Calculated properties

formula  space group  system  functional  remark  result  lab value
C3H3IO2  Cmce  -  SevenNet-0+D3(BJ) (machine-learned potential)  -  volume 13.1 Å3/atom  volume 13.97 Å³/atom (213 K, diffraction)
Be4B6O12S  I-43m  -  r2SCAN  -  volume 8.0 Å3/atom  -
Ba4TiSb4  P4_2/nmc  Sb self-interstitial  r2SCAN+rVV10 with HSE06 band edges  further charges may be stable  trap level E_t − E_v (0/-1) 0.80 eV; trap depth E_c − E_t (0/-1) 0.29 eV  -
SmCo3B2  P6/mmm  -  r2SCAN  -  Drude plasma energy ħΩ_p 3.08 eV; Fermi velocity v_F (rms) 3.34 ×10⁵ m/s; ρλ 19.1 ×10⁻¹⁶ Ω m²; ħω_p,min 2.20 eV; largest principal plasma frequency 4.33 eV; ρ_0λ along the best axis 9.95 ×10⁻¹⁶ Ω m²  -
CrWO4  Cmmm  -  HSE06  -  largest sphere-integrated Cr moment magnitude 2.50 μ_B; largest sphere-integrated W moment magnitude 0.46 μ_B  -
Ca2SSe  R-3m  +1.5% uniaxial strain along [0001], other dimensions held  DD-PBE0  -  theoretical VBM–CBM gap 3.37 eV  -
AgCu2Al2  P4/mbm  -  HSE06  -  electronic density of states near the Fermi level (within about 0.2 eV) 0.179 states/eV per atom  -
lead pyrotantalate  C2/m  -  MACE-MPA-0 (machine-learned potential)  doubtful: it relaxed to a cell whose proportions differ from the given one's by over 8%  E_form -2.38 eV atom⁻¹  -
ZrS2IBr  P-1  -  r2SCAN+rVV10  -  modulus of the iodine nuclear quadrupole coupling e²Qq/h 456 MHz; frequency of the uppermost I NQR line 129 MHz; electric field gradient V_zz at Br -15.0 ×10²¹ V/m²; quadrupole asymmetry parameter for bromine 0.95; modulus of the bromine nuclear quadrupole coupling e²Qq/h 112 MHz; frequency of the uppermost Br NQR line 63.7 MHz  -
Co3GaSn5  C2/m  -  r2SCAN  -  spontaneous magnetization 0.072 T; spin polarization of the density of states at the Fermi level 59 %  -
C16H14Ag4I5N  Pc  -  r2SCAN+rVV10 shifted to the HSE06 gap  -  long-wavelength refractive index 2.04; high-frequency dielectric constant ε_∞ 4.17; real refractive index (589 nm) 2.16; optical anisotropy Δn in the long-wavelength limit 0.087; birefringence Δn at 589 nm 0.125; optical absorption edge at 1 μm⁻¹ (direct transitions only) 2.27 eV  -
zincite (zinc oxide)  -  ε_biax = +1.2% in the (10-10) plane  r2SCAN+D4  -  theoretical VBM–CBM gap 1.18 eV  unstrained ZnO (P63mc): band gap 3.4 eV
ZnCd2HgS4  P-42m  -  HSE06  -  theoretical VBM–CBM gap 1.77 eV  -
SnVSe4  C2/m  -  r2SCAN+rVV10  -  volume 23.3 Å3/atom  -
Ti5Pt3  P-4m2  -  r2SCAN  -  rigidity modulus 82.1 GPa; tensile modulus 215 GPa; Poisson's ratio σ 0.31; ρ_calc 11 g cm⁻³; bulk modulus 189 GPa; universal elastic anisotropy (A_U) 0.23  -
PdAuAl  P-1  -  r2SCAN  -  ρλ along the worst axis 15.7 ×10⁻¹⁶ Ω m²  -
GeTaS3  Pnma  -  r2SCAN+rVV10  -  shortest Ge–S distance 2.37 Å; shortest Ta–S distance 2.45 Å  -
PdTl2F6  Fm-3m  -  HSE06  -  theoretical lowest direct band-gap energy E_dir 2.983 eV  -
Li2In2GeS6  Cc  holes  HSE06 with spin–orbit coupling  -  absolute Seebeck coefficient S(T = 300 K) at doping level N = 1e+18 cm⁻³ 545 μV/K; absolute Seebeck coefficient S(T = 300 K) at doping level N = 1e+19 cm⁻³ 351 μV/K; absolute Seebeck coefficient S(T = 300 K) at doping level N = 1e+20 cm⁻³ 184 μV/K; absolute Seebeck coefficient S(T = 300 K) at doping level N = 1e+21 cm⁻³ 75 μV/K  -
Nb2VMn3  P4/mmm  ε_biax = +3% in the (110) plane  HSE06  -  theoretical VBM–CBM gap 0.00 eV  -
W2Nb  Cmcm  +2.4% biaxial strain in the (100) plane, other dimensions held  LDA  -  theoretical VBM–CBM gap 0.00 eV  -
BaSr2O3  P-3m1  Ba self-interstitial  r2SCAN with HSE06 band edges  further charges may be stable  number of unpaired electrons (q = +2) 0.00; number of unpaired electrons (q = 0) 2  -
(10-11) Y3IrO6 surface  R-3  terminated by a half layer of Ir over O and O  r2SCAN  -  work function φ 5.08 eV  -
gallium arsenide  P4_2/mnm  electrons  HSE06 with spin–orbit coupling  -  absolute Seebeck coefficient S(T = 300 K) at doping level N = 1e+18 cm⁻³ -368 μV/K; absolute Seebeck coefficient S(T = 300 K) at doping level N = 1e+19 cm⁻³ -182 μV/K; absolute Seebeck coefficient S(T = 300 K) at doping level N = 1e+20 cm⁻³ -58 μV/K  -